Calculated properties

r2SCAN gives Cs₂N₆O₁₈Th (space group #14) an isochoric heat capacity (50 K) of 151 J/(mol K), an isochoric heat capacity (100 K) of 270 J/(mol K), an isochoric heat capacity (200 K) of 362 J/(mol K), an isochoric heat capacity (298 K) of 427 J/(mol K), an isochoric heat capacity (600 K) of 556 J/(mol K) and an isochoric heat capacity (1000 K) of 621 J/(mol K).
r2SCAN predicts that Ir₆ScSi₄ (space group #187) has an energy above hull of 8 meV/atom, a cohesive energy of 6.81 eV/atom, a states at Fermi level of 0.27 per eV per atom, an unenhanced Sommerfeld coefficient of 7.0 mJ/(mol K²), a density of 13.75 g/cm³ and a formation energy with spin-orbit coupling of -0.833 eV/atom.
r2SCAN gives Li₂O₇Si₃ (space group #57) a vibrational entropy (50 K) of 8 J/(mol K), a vibrational entropy (100 K) of 34 J/(mol K), a vibrational entropy (200 K) of 98 J/(mol K), a vibrational entropy (298 K) of 162 J/(mol K), a vibrational entropy (600 K) of 318 J/(mol K) and a vibrational entropy (1000 K) of 455 J/(mol K).
r²SCAN+rVV10, harmonic gives AlAsO₃ (space group #148) a ratio of the lowest phonon gap's upper edge to its lower (1 if there is no gap) by r2SCAN of 1.05, a zero-point energy by r2SCAN of 81.5 meV per atom and a vibrational entropy at 298 K by r2SCAN of 72.5 J/(mol K).
PBEsol+DMFT gives MoZnAl2 (space group I4/mmm) an electronic heat capacity coefficient γ of 0.876 mJ/(mol K²).
r²SCAN, harmonic, at constant volume gives Sc2NiCu (space group Pm-3m) a harmonic heat capacity at 298 K by r2SCAN of 94.8 J/(mol K).
Experimentally, FeO4P (P3121) has a standard entropy of 122.2 J/(mol K) (298.15 K, PPMS calorimetry). r²SCAN+U gives olivine FeO₄P (space group #62) a vibrational entropy (50 K) of 3.6 J/(mol K), a vibrational entropy (100 K) of 18.6 J/(mol K), a vibrational entropy (200 K) of 55.8 J/(mol K), a vibrational entropy (298 K) of 90.0 J/(mol K), a vibrational entropy (600 K) of 170.4 J/(mol K) and a vibrational entropy (1000 K) of 240.0 J/(mol K).
r2SCAN predicts that As₄Hf₂NiPd₃Zr (space group #6) has an energy above hull of 22 meV/atom, a cohesive energy of 5.11 eV/atom, a states at Fermi level of 0.10 per eV per atom, an unenhanced Sommerfeld coefficient of 2.5 mJ/(mol K²), a density of 9.73 g/cm³ and a formation energy with spin-orbit coupling of -0.844 eV/atom.
r²SCAN+rVV10 gives NdS₂Tl (space group #166) a vibrational entropy (50 K) of 32.4 J/(mol K), a vibrational entropy (100 K) of 70.8 J/(mol K), a vibrational entropy (200 K) of 127.2 J/(mol K), a vibrational entropy (298 K) of 164.0 J/(mol K), a vibrational entropy (600 K) of 232.0 J/(mol K) and a vibrational entropy (1000 K) of 282.4 J/(mol K).
r2SCAN gives Ni₄Sb₄Ti₃ (space group #121) an isochoric heat capacity (50 K) of 54 J/(mol K), an isochoric heat capacity (100 K) of 150 J/(mol K), an isochoric heat capacity (200 K) of 230 J/(mol K), an isochoric heat capacity (298 K) of 253 J/(mol K), an isochoric heat capacity (600 K) of 268 J/(mol K) and an isochoric heat capacity (1000 K) of 273 J/(mol K).
r2SCAN gives Au₈Pd₄Y (space group #139) an energy above hull of 53 meV/atom, a cohesive energy of 3.98 eV/atom, a states at Fermi level of 0.30 per eV per atom, an unenhanced Sommerfeld coefficient of 9.4 mJ/(mol K²), a density of 14.73 g/cm³ and a formation energy with spin-orbit coupling of -0.292 eV/atom.
PBEsol+DMFT gives AgAl₂Cu₃Ni₂ (space group #160) an electronic heat capacity coefficient γ of 8.512 mJ/(mol K²).
r²SCAN, harmonic, at constant volume gives ordered Sr₀.₅Ca₀.₅O₂ (space group #5) a harmonic heat capacity at 298 K by r2SCAN of 61.2 J/(mol K).
r²SCAN, harmonic gives P₂ReTa (space group #187) a ratio of the lowest phonon gap's upper edge to its lower by r2SCAN (1 if there is no gap) of 1.56, a zero-point energy by r2SCAN of 46.3 meV per atom and a vibrational entropy at 298 K by r2SCAN of 104.4 J/(mol K).
r²SCAN+rVV10 gives As₄Ba₂Ga₂Mg (space group #12) a vibrational entropy (50 K) of 52.2 J/(mol K), a vibrational entropy (100 K) of 141.3 J/(mol K), a vibrational entropy (200 K) of 270.9 J/(mol K), a vibrational entropy (298 K) of 354.6 J/(mol K), a vibrational entropy (600 K) of 508.5 J/(mol K) and a vibrational entropy (1000 K) of 621.9 J/(mol K).
r²SCAN, harmonic predicts that Au₃La₃Sb₄ (space group #220) has a ratio of the lowest phonon gap's upper edge to its lower (1 if there is no gap) by r2SCAN of 1.12, a zero-point energy by r2SCAN of 18.3 meV per atom and a vibrational entropy at 298 K by r2SCAN of 456 J/(mol K).
r2SCAN predicts that NSnZr₆ (space group #148) has an energy above hull of 51 meV/atom, a cohesive energy of 5.95 eV/atom, a states at Fermi level of 0.51 per eV per atom, an unenhanced Sommerfeld coefficient of 9.68 mJ/(mol K²), a density of 6.86 g/cm³ and a formation energy with spin-orbit coupling of -0.680 eV/atom.
r²SCAN+rVV10 gives amorphous Al₀.₄Sn₀.₄In₀.₂O₁.₇ (remark: a learned potential made the glass) a vibrational entropy at 300 K of 2.12 k_B per atom and a zero-point energy of 75.6 meV/atom.
Measurements on FeSe2 (Pnnm) at ambient pressure find a heat capacity of 72.9 J/(mol K) (298 K) and a standard entropy of 86.8 J/(mol K) (298.15 K). PBEsol predicts that ferroselite (FeSe₂) (external pressure of 4 GPa) has a lowest optical phonon at the zone centre (negative if imaginary) of 151.8 cm⁻¹, a mean linear thermal expansion coefficient at 300 K of 7.339 10⁻⁶/K, a mean Grüneisen parameter at 300 K of 1.457, a heat capacity at constant pressure at 300 K of 67.47 J/(mol K) and an entropy at 298.15 K of 73.86 J/(mol K).
PBEsol+DMFT gives C₂CuN₂Se₂ (space group #12) an electronic heat capacity coefficient γ of 7.938 mJ/(mol K²).
r2SCAN predicts that NiGa:Pb (3 Pb_Ga per 10 Ga sites) (remark: it fails the test of stability) has a volume change on forming from the elements of -12.85 %, a heat of formation of -0.1353 eV/atom and an energy above competing phases of 0.1850 eV/atom.
r2SCAN predicts that CuSn with 3/10 of the Cu sublattice occupied by Pt and 5/10 of the Sn sublattice by Al (remark: it fails the test of stability) has a volume change on forming from the elements of 1.33 %, a heat of formation of -0.2842 eV/atom and an energy above competing phases of 0.1680 eV/atom.
r2SCAN predicts that Mn₂NiSb₆ (space group #162) has an energy above hull of 144 meV/atom, a cohesive energy of 2.97 eV/atom, a states at Fermi level of 0.43 per eV per atom, an unenhanced Sommerfeld coefficient of 9.09 mJ/(mol K²), a density of 7.11 g/cm³ and a formation energy with spin-orbit coupling of -0.033 eV/atom.
r2SCAN gives Co₃Ga₈Pt₂ (space group #65) an energy above hull of 44 meV/atom, a cohesive energy of 4.06 eV/atom, a states at Fermi level of 0.29 per eV per atom, an unenhanced Sommerfeld coefficient of 9.0 mJ/(mol K²), a density of 9.65 g/cm³ and a formation energy with spin-orbit coupling of -0.344 eV/atom.